Simulation summary

Crystal & Symmetry & experiment & Functional & Result \\
\hline
α-quartz-type BeF2 & - & heat capacity 51.84 J/(mol K) (298.15 K, adiabatic calorimetry); BeF2 (amorphous): linear thermal expansion coefficient 7.5 10⁻⁶/K (298 K), linear thermal expansion coefficient 4 10⁻⁶/K & PBEsol & lowest optical phonon frequency at Γ (imaginary shown as negative) 84.06 cm⁻¹; orientation-averaged linear thermal expansion coefficient αL(300 K) 33.86 ppm/K; in-plane (⊥ c) coefficient of linear thermal expansion at 300 K 33.75 ppm/K; linear thermal expansion coefficient parallel to the c axis at 300 K 34.09 ppm/K; Grüneisen γ(300 K) 0.667; isobaric heat capacity at 300 K 51.45 J/(mol K) \\
ThBC & C2/m, monoclinic & - & PET-MAD, harmonic, at constant volume, on a structure that the potential relaxed and DFT didn't & harmonic vibrational heat capacity at T = 298 K using a machine-learning force field (MLFF) 55.5 J/(mol K) \\